DFT results

## Li2YGa (space group Pmma)
GGA-PBE results
magnetic moment per atom: 0.00 μB per atom

## ThCN (space group C2/m)
GGA-PBEsol results
remark: without LO-TO splitting
top zone-centre optical mode: 1840 1/cm

## Na2HgS2 (space group C2/m)
r²SCAN results
D_calc: 4.11 g/cm3
formation energy ΔE_cp relative to the most competing phases: 22 meV per atom
E_coh: 2.61 eV atom⁻¹

## MnP-type rhodium silicide
r²SCAN results
cell volume per atom: 13.7 Å3/atom
expt.: RhSi (P21/c): volume 13.04 Å³/atom (diffraction)

## smithsonite (ZnCO3) (space group R-3c)
PBE0 results
magnetic moment per atom: 0.00 μB per atom

## La4ThP3S2 (space group I4/mmm)
PBEsol, at 300 K with vibrations results
vibrationally corrected PBEsol equilibrium volume at 300 K: 25.49 Å3/atom

## hexagonal diamond silicon (space group P6_3/mmc), +1.5% (10-10) biaxial strain
GGA-PBE results
strain-induced change in total energy: 5.788 meV per atom
average in-plane stress (σ_xx + σ_yy)/2 (tensile > 0): 2.961 GPa

## ZnAl2Rh2O7 (111) (space group P-1)
r²SCAN results
surface energy: 1.60 J m⁻²

## indium(III) phosphate (space group I-4)
GGA-PBE results
enthalpy of formation: -1.94 eV atom⁻¹

## Mn2O3(OH) (space group P2_1/m)
r2SCAN+U results
largest site-resolved magnetic moment: 3.32 μ_B
J_s: 0.00 T
magnetic energy difference ΔE = E_other − E_FM (lowest-energy other order): -1 meV per magnetic atom

## ZrTi2Tc2 (space group I4/mmm)
r²SCAN results
r2SCAN logarithmically averaged phonon energy ħω_log: 20.3 meV
r2SCAN London penetration depth λ_L in the clean limit: 54 nm
coherence length ξ of the defect-free superconductor calculated with the r2SCAN functional: 157 nm
superconducting gap variation over the Fermi surface (r2SCAN): 90 %
λ⟨ω²⟩ (r2SCAN): 273 meV²
defect-free depairing current density j_dp: 22 MA/cm²

## RhAsS (space group P2_13)
r2SCAN+rVV10 results
D_calc: 7.18 g/cm3
formation energy ΔE_cp relative to the most competing phases: 7 meV per atom
E_coh: 4.75 eV atom⁻¹
expt.: RhAsS (pyrite-type derivative): density 7.22 g/cm³ (298 K, X-ray density)

## ilmenite-type CuVO3 (space group R-3)
r2SCAN+rVV10 results
D_calc: 5.54 g/cm3
formation energy ΔE_cp relative to the most competing phases: -22 meV per atom
E_coh: 5.49 eV atom⁻¹

## NaAgY2S4 (space group R-3m)
r2SCAN, averaged at 300 K results
mean hole effective mass m_h*: 1.352 mₑ

## SrZnGeSe4 (space group I222)
r²SCAN results
enthalpy of formation: -1.06 eV atom⁻¹

## Rh3In (space group P6_3/mmc)
r²SCAN results
D_calc: 11.64 g/cm3
formation energy ΔE_cp relative to the most competing phases: 57 meV per atom
E_coh: 4.88 eV atom⁻¹
DOS at E_F: 0.62 per eV per atom

## LaNi4Al (space group P-6m2)
r²SCAN results
D_calc: 7.53 g/cm3
formation energy ΔE_cp relative to the most competing phases: 53 meV per atom
E_coh: 4.72 eV atom⁻¹
DOS at E_F: 0.59 per eV per atom

## antiperovskite CdCNi3
DFT-LDA results
density of states within about 0.2 eV of the Fermi energy: 0.808 states/eV per atom

## beryllium telluride (space group F-43m)
DFT-LDA results
cell volume per atom: 21.5 Å3/atom

## Sb2O2ICl (space group C2/m)
an independent-particle absorption spectrum (r2SCAN, shifted to HSE06's gap) results
ε_∞ (IPA): 4.55
Abbe number (ν_d): 13.9
polarization anisotropy of the absorption onset: 0.59 eV
birefringence (λ = 350 nm): 0.927
n at 350 nm: 2.63
calculated energy of the absorption threshold above the fundamental gap: 0.20 eV

## chalcopyrite copper indium telluride
HSE results
calculated minimum vertical gap between the valence and conduction bands: 1.02 eV
expt.: band gap 0.95 eV (chalcopyrite, 298 K)

## BaSrCaWO6 (space group F-43m)
r²SCAN results
calculated E_g: 3.27 eV

## Cs3VO(CO3)(O2)2 (space group Cm)
r2SCAN+rVV10 results
cell volume per atom: 18.3 Å3/atom
expt.: volume 18.91 Å³/atom (296 K, diffraction)

## ScAg2 (space group I4/mmm)
GGA-PBEsol results
cell volume per atom: 18.0 Å3/atom